Crystal & Space group & Case & expt. & Theory & Result \\
\hline
Sc$_{5}$Co$_{4}$Ni & #123 & - & - & r2SCAN & bulk modulus 103 GPa \\
RbCu$_{2}$VS$_{4}$ & #40 & - & - & r2SCAN & mean Bader effective charge Q$_{B}$ of Rb 0.86 e; mean Bader effective charge Q$_{B}$ of Cu 0.53 e; mean Bader effective charge Q$_{B}$ of V 1.53 e; mean Bader effective charge Q$_{B}$ of S -0.86 e \\
Na2NbF7 & C2/c & - & - & r2SCAN & hole mass along the b-axis 10 m₀; hole effective mass at 3 degrees from the crystallographic c direction 32 m₀ \\
GeOSe & #81 & - & - & r²SCAN + SOC & VB spin splitting 0.00 meV; valence-band spin-splitting strength α$_{v}$ 0.08 eV Å; conduction-band spin splitting Δ$_{c}$ 0.00 meV \\
RbFeBr$_{3}$ & #2 & - & - & r²SCAN+U+rVV10 shifted to the HSE06 gap & index of refraction at 589 nm along a principal axis tilted 30° from a 1.79; index of refraction at 589 nm for light polarized 22° from the c-axis 1.83; refractive index n at 29° from [010] (λ = 589 nm) 1.85 \\
MgSnO3 & R3c & - & - & r2SCAN & mean Bader effective charge Q$_{B}$ of Mg 1.76 e; mean Bader effective charge Q$_{B}$ of Sn 2.56 e; mean Bader effective charge Q$_{B}$ of O -1.44 e \\
Rh$_{3}$In$_{2}$Sn & #164 & - & - & r2SCAN & resistivity × MFP, worst axis 11.3 ×10⁻¹⁶ Ω m²; current spin polarization 34 % \\
GaSb/In0.125Ga0.875As0.1875Sb0.8125 on GaSb(001) & - & - & - & HSE06 + SOC & CBO (In$_{0.125}$Ga$_{0.875}$As$_{0.1875}$Sb$_{0.8125}$ − GaSb) -0.281 eV; VBO (GaSb − In$_{0.125}$Ga$_{0.875}$As$_{0.1875}$Sb$_{0.8125}$) 0.046 eV; computed bandgap of GaSb 0.589 eV; computed bandgap of In$_{0.125}$Ga$_{0.875}$As$_{0.1875}$Sb$_{0.8125}$ 0.355 eV \\
Ca$_{6}$N$_{3}$ClF$_{2}$ (01-14) surface & #164 & - & - & r2SCAN & surface ionization energy 3.18 eV \\
Mg$_{2}$SeS & #166 & - & - & r2SCAN & zz component of the S electric-field-gradient tensor in its principal axis system -1.34 ×10²¹ V/m²; EFG asymmetry parameter η at the S site 0.00; absolute value of the nuclear quadrupole coupling constant of sulfur 2.25 MHz; highest S NQR frequency 1.12 MHz \\
Y$_{3}$Ni$_{4}$Sn$_{4}$ & #71 & - & - & r2SCAN & V/N 20.6 Å^3/atom \\
C$_{15}$H$_{20}$N$_{2}$O & #9 & - & - & r²SCAN+rVV10 & average QTAIM atomic volume of C 9.7 Å³; average QTAIM atomic volume of H 6.6 Å³; average QTAIM atomic volume of O 17.1 Å³; average QTAIM atomic volume of N 12.0 Å³ \\
tetragonal AlCrO$_6$Sb & P4$_2$nm, no. 102 & at 300 K & - & r²SCAN+U & intragrain lattice thermal conductivity along a for a grain size of 100 nm 11 W/m·K; b-axis lattice thermal conductivity of a single 100 nm grain 11 W/m·K; phonon thermal conductivity in the c direction inside one 100 nm grain 9.8 W/m·K \\
Ba$_{3}$BeN$_{2}$O & #123 & - & - & PBEsol & V/N 20.0 Å^3/atom \\
Pt$_{2}$InAl & #47 & - & - & r2SCAN & V/N 16.1 Å^3/atom \\
Mg$_{3}$Cu & #62 & - & - & r2SCAN & single-crystal elastic constant C11 68.4 GPa; single-crystal elastic constant C12 47.0 GPa; single-crystal elastic constant C13 40.2 GPa; single-crystal elastic constant C22 86.3 GPa; single-crystal elastic constant C23 26.4 GPa; single-crystal elastic constant C33 90.0 GPa \\
AgBiSe2 & Fd-3m & - & AgBiSe2 (P-3m1): band gap = 0.6 eV (at an unstated temperature) & HSE06 & computed band gap 1.04 eV \\
In$_{5}$Ga$_{3}$Sb$_{8}$ & #160 & - & - & PET-OMAD-S (machine-learned potential) & bulk modulus 44 GPa \\
ThNiSn(100) [F-43m] on Ca$_{2}$Ge(100) [Pnma] & - & - & - & r²SCAN+rVV10 & work of interfacial separation 1.41 J m-2; closest atomic contact across the interface 2.43 Å; interface dipole (ID) 1.52 eV \\
MoSCl$_{3}$ & #15 & - & - & r²SCAN+U+rVV10 & formation energy from the elements -0.90 eV atom⁻¹ \\
YTh$_{3}$P$_{4}$ & #221 & - & - & r2SCAN & spectral reflectance R(λ) at 450 nm 30 %; spectral reflectance R(λ) at 550 nm 24 %; spectral reflectance R(λ) at 633 nm 19 %; spectral reflectance R(λ) at 650 nm 17 % \\
ferroelectric orthorhombic hafnium dioxide & - & -1.5% uniaxial strain along [001] & unstrained HfO2 (phase not stated): refractive index = 1.95 (infrared) & HSE06+BSE & E$_{b}$ (lowest direct exciton) 0.569 eV; excitation energy of the lowest-lying bright excitonic state 5.810 eV; refractive index n at 589 nm with electron-hole interaction 2.247 \\
WMoSe$_{4}$ & #187 & at 600 K & - & r²SCAN+rVV10 & κ$_{L}$ along a 25 W/m·K; lattice thermal conductivity along [010] 25 W/m·K; c-axis lattice thermal conductivity 0.86 W/m·K \\
defect stannite zinc gallium selenide & #121 & - & bulk modulus = 47 GPa (defect stannite, powder, 300 K, high-pressure X-ray diffraction); ZnGa2Se4 (phase not stated): density = 5.21 g/cm³ (defect chalcopyrite structure uncertain) & r2SCAN & shear modulus of elasticity 27.6 GPa; elastic modulus (E) 69.1 GPa; Poisson coefficient 0.25; theoretical density 5.14 g/cm^3; bulk modulus B 46.0 GPa; A$_{U}$ 1.0 \\